First-principles data

When TbCo4Ga [P6/mmm] is calculated with r²SCAN, the formation energy from the elements is -0.2 eV/atom.
We ran GGA-PBEsol on Ca2Au2PBi [P3m1] (at 4 GPa) and found that its average volume per atom is 21 Å3/atom.
When tetragonal IrNb4Ta5 [P4/mmm, no. 123] is calculated with r²SCAN, the ε_1 at 633 nm is -10 and the imaginary part of the dielectric function at 633 nm is 19.
When Cu [Fm-3m] (+1% uniaxial strain along [110]) is calculated with r²SCAN, the mean density of states in a window of roughly ±0.2 eV centred on E_F is 0.286 states/eV per atom, the average electron speed at the Fermi level is 11.38 10⁵ m/s, the directionally averaged bare plasma frequency is 9.231 eV, the directionally averaged resistivity–mean free path product is 6.603 10⁻¹⁶ Ω m², the strain-induced change in total energy is 0.568 meV atom⁻¹ and the uniaxial normal stress (compression negative) is 1.493 GPa. In the lab, unstrained Cu (Fm-3m) shows a plasma energy of 8.8 eV (by fitting optical data).
We ran HSE06 on orthorhombic BiIn2LiSeS [Imm2, no. 44] and found that its theoretical bandgap energy is 0.0 eV.
When K on Ag's site in K3Ag3As2 [R-3m] (in the growth that favours it most) is calculated with r²SCAN+rVV10 with HSE06 band edges, the formation energy with the Fermi level at midgap is 1.58 eV.
When rhombohedral Ga4InSb5 [R3m, no. 160] is calculated with r²SCAN+rVV10, the average Bader charge of In is 0.50 e, the average Bader charge of Ga is 0.38 e and the average Bader charge of Sb is -0.40 e.
When interstitial Be in Be2C [Fm-3m] is calculated with r²SCAN with HSE06 band edges (remark: further charges may be stable), the (2+/+) double donor level above the valence band is 1.84 eV, the (2+/+) double donor level below the conduction band is 0.08 eV, the (+/0) donor level above the valence band is 1.89 eV and the (+/0) donor level below the conduction band is 0.02 eV.
We ran vdW-DF2 on NiAs-type titanium monosulphide (-1.2% uniaxial deformation along [1-100]) and found that its mean density of states in a window of roughly ±0.2 eV centred on E_F is 0.826 states/eV per atom, its average electron speed at the Fermi level is 2.350 10⁵ m/s, its strain-induced change in total energy is 0.684 meV atom⁻¹ and its uniaxial normal stress (compression negative) is -1.296 GPa.
When the (N_O–Li_i) defect complex in α-quartz silicon(IV) oxide [P3_221, no. 154] is calculated with PBE0 (remark: the host may rearrange around N_O–Li_i(-2); some electrons of N_O–Li_i(-2) may be the host's own), the (0/2-) transition level above the valence band is 8.00 eV.
We ran GGA-PBEsol on layered perovskite distrontium titanate and found that its theoretical minimum direct band gap is 2.145 eV.
When the (1 1 0) tetragonal Mg5SeS4 surface [I4/mmm, no. 139] (Mg5SeS4 termination above Mg5SeS4) is calculated with r²SCAN, the surface energy is 0.5 J/m².
We ran r²SCAN on orthorhombic CuRh6Nb5 [Immm, no. 71] and found that its occupation n_4d per Nb atom is 4.1, its occupied Nb 4d band center relative to the Fermi level is -2.73 eV, its occupation n_4d per Rh atom is 8.2, its occupied Rh 4d band center relative to the Fermi level is -3.08 eV, its occupation n_3d per Cu atom is 9.7 and its occupied Cu 3d band center relative to the Fermi level is -2.77 eV.
We ran r²SCAN on monoclinic Ta2O5 (ditantalum pentoxide) [C2/m, no. 12] (remark: doubtful: it relaxed to a cell whose proportions differ from the given one's by over 8%) and found that its B_0 is 69 GPa.
We ran r²SCAN on tetragonal VHfGe [P4/nmm, no. 129] and found that its shear modulus is 84.8 GPa, its E is 213 GPa, its Poisson coefficient is 0.26, its crystallographic density D_x is 10.1 g/cm^3, its bulk modulus of elasticity is 147 GPa and its universal anisotropy index A^U is 2.4.
When orthorhombic Al2Ca2BaGe2 [Immm, no. 71] is calculated with r²SCAN, the width of the hyperbolic frequency range is 0.38 eV and the average interband contribution to Im(ε) in the 800–2500 nm range is 7.6.
We ran r²SCAN+U on YBi2FeO6 [R3] and found that its 298 K rms displacement ⟨u_c²⟩^(1/2) of oxygen atoms is 0.102 Å and its rms thermal displacement of O atoms normal to the c axis at 298 K is 0.100 Å.
We ran PBEsol + SOC on cubic IrLaSi [P2_13, no. 198] and found that its electrical resistivity at 300 K is 89 micro-ohm cm.
We ran r²SCAN on orthorhombic MgAgLiF4 [Imma, no. 74] and found that its electron band mass is 0.67 m0.
We ran r²SCAN+rVV10 shifted to the HSE06 gap on monoclinic ZrTl2I4Cl2 [C2/m, no. 12] and found that its theoretical excess of the optical onset over the energy gap is 0.33 eV, its direct absorption onset at α = 10 μm⁻¹ is 3.07 eV, its direct absorption coefficient at 589 nm is 0.00 per μm and its theoretical maximum power conversion efficiency of a 0.5 μm thick solar cell from direct absorption is 7.0 %.
We ran HSE06 on monoclinic AgSrAsO4 [P2_1, no. 4] and found that its formation energy from the elements is -1.7 eV/atom.
We ran r²SCAN on W4Nb3Mo [Cm] (+1.5% biaxial strain in the (001) plane) and found that its lowest q = 0 optical phonon frequency ν_opt (minus sign if imaginary) is 141.2 1/cm.
When Cu2Au5Si [Cmcm] is calculated with r²SCAN, the average volume per atom is 16 Å3/atom.
When orthorhombic Al3PtRu2 [Cmmm, no. 65] (under 3 GPa pressure) is calculated with GGA-PBEsol, the lowest q = 0 optical phonon frequency ν_opt (minus sign if imaginary) is 114.6 1/cm.
We ran r²SCAN+U on monoclinic MnP2O7 [P2_1, no. 4] and found that its electron effective mass m_n* (density of states) is 5.6 m0, its effective conduction band density of states (300 K) is 3.4e+20 cm^-3, its energy separation to the next conduction band of the same spin is 0.04 eV, its effective mass of a hole (m*_h) is 14 m0, its effective hole mass for density of states calculations is 14 m0 and its effective density of states in the valence band at 300 K is 1.3e+21 cm^-3.
We ran r²SCAN on tetragonal IrNi2Zr5 [I4/mcm, no. 140] and found that its nearest-neighbour spacing d(Ni–Ni) is 2.37 Å, its Zr–Ni nearest-neighbor distance is 2.57 Å and its Zr–Ir nearest-neighbor distance is 2.80 Å.
We ran r²SCAN+D3(BJ) on the (1 0 1) tetragonal Rb4SSe surface [P4/mmm, no. 123] (18.0 Å slab) and found that its surface energy is 0.2 J/m².
When rhombohedral Mg4RbSb3 [R-3m, no. 166] is calculated with HSEsol, the theoretical widest DOS gap near the Fermi level E_F is 1.263 eV and the theoretical highest occupied to lowest unoccupied eigenvalue gap is 1.263 eV.
When tetragonal Sn3InRh4La2 [P-4m2, no. 115] is calculated with r²SCAN, the theoretical bandgap energy is 0.0 eV.
When orthorhombic TiAt2O7 [Cmcm, no. 63] is calculated with r²SCAN, the occupation n_3d per Ti atom is 1.9, the occupied Ti 3d band center relative to the valence band maximum is -3.49 eV, the occupation n_6p per At atom is 1.9, the occupied At 6p band center relative to the valence band maximum is -5.35 eV, the occupation n_2p per O atom is 4.9 and the occupied O 2p band center relative to the valence band maximum is -2.48 eV.
We ran r²SCAN on orthorhombic ZnZrSc2 [Imm2, no. 44] and found that its ε_1 at 633 nm is 0.44 and its imaginary part of the dielectric function at 633 nm is 21.
When monoclinic Ga2S3 [Cc] is calculated with r²SCAN+D3, the highest phonon frequency as q → 0 including the nonanalytic term is 436 1/cm. When Ga2S3 (γ, F-43m) is measured, the zone-centre LO phonon is 360 cm⁻¹ (298 K, infrared reflectivity).